amorphous As35Sb31Se21Te13
functional: r²SCAN+rVV10
remark: a learned potential made the glass; this method failed its lab check; its conductivities tend to be low
κAF(300 K): 0.153 W/mK
thermal diffusivity at room temperature: 0.116 mm²/s

Ti2Zn2Sn in Cmmm
functional: r²SCAN+rVV10+SOC
ΔHf: -0.28 eV/atom

Ca2N2Se in P-1
functional: r2SCAN meta-GGA
formation energy relative to the convex hull: 45 meV/atom
E_coh: 4.53 eV/atom
crystal density: 3.35 g/cm3

Zr2Ir3In2 in R-3m
functional: r2SCAN meta-GGA
calculated band gap Eg: 0.00 eV

Na4LiCo3O8 in C2/m
functional: r²SCAN+U
effective mass of electrons: 2.10 mₑ

Ca4PdGe in C2/c
functional: r2SCAN meta-GGA
width of the energy range where the principal components of Re ε differ in sign: 0.00 eV
mean imaginary dielectric constant ε₂ due to interband transitions at wavelengths of 800 to 2500 nm: 23

CuMg14AlO16 in P4/mmm, electrons
functional: r²SCAN+SOC
remark: The undoped crystal's own electrons and holes change the coefficient by 10 μV/K or more up to 10¹⁸ per cm³ at 900 K, and the second set's often at heavier doping and lower temperature too. Those values hang on the gap, and on giving electrons and holes the same relaxation time. r2SCAN usually makes a gap too narrow. HSE06 gives these bands a gap of 2.36 eV
peak relaxation-time-normalized power factor at room temperature: 2.5 ×10¹⁰ W/(m K² s)
peak relaxation-time-normalized power factor at 600 K: 6.9 ×10¹⁰ W/(m K² s)
peak relaxation-time-normalized power factor at 900 K: 13 ×10¹⁰ W/(m K² s)

Ni7Sn2GeAs2 in I4/mmm
functional: r2SCAN meta-GGA
PDOS(EF) of arsenic 4p orbitals per eV per atom of As: 0.25

Y2Mg2Cu3 in C2/m
functional: r2SCAN meta-GGA
calculated band gap Eg: 0.00 eV

dysprosia in Ia-3, Ga dopant on a Dy site, 8a (0, 0, 0)
functional: r²SCAN with HSE06 band edges
PL FWHM (300 K, hole capture, initial charge -2): 0.68 eV

Na2HgO2 in I4/mmm
functional: r2SCAN meta-GGA
per-atom electron population of the occupied Hg(5d) states: 9.6
DOS-weighted average of E − E_VBM over occupied Hg 5d states: -6.64 eV
per-atom electron population of the occupied O(2p) states: 5.2
DOS-weighted average of E − E_VBM over occupied O 2p states: -1.46 eV

delafossite cuprous ferrite in R-3m
functional: revPBE
a: 3.092 Å
length of lattice vector c: 17.281 Å
measured: a = 3.035, c = 17.156 Å (single crystal)

orthorhombic ZrPtGe(100) on top of tetragonal barium titanate (100)
functional: r²SCAN+rVV10
smallest cross-interface atomic separation: 2.15 Å
interface dipole barrier: -0.78 eV

TaGa2 in I41/amd
functional: r2SCAN meta-GGA
mean imaginary dielectric constant ε₂ due to interband transitions at wavelengths of 800 to 2500 nm: 30

Ba2BiInSe5 in Cmc21
functional: HSE06+SOC
900 K conductivity-to-relaxation-time ratio (undoped): 0.00030 ×10¹⁸ per Ω m s

h-BN in P63/mmc, Ni on B's site
functional: r²SCAN+rVV10 with HSE06 band edges
zero-phonon line (ZPL) for electron capture at q = 0: 2.80 eV
lattice relaxation energy for electron capture by the 0 charge state: 0.38 eV
mean energy of the phonons coupled to electron capture by a center of charge 0: 122 meV
classical energy barrier to non-radiative electron capture by the defect in charge state 0: 3.89 eV
Eem (radiative e⁻ capture, initial charge 0): 2.43 eV
full width at half maximum of the emission band at room temperature for electron capture at charge 0: 0.51 eV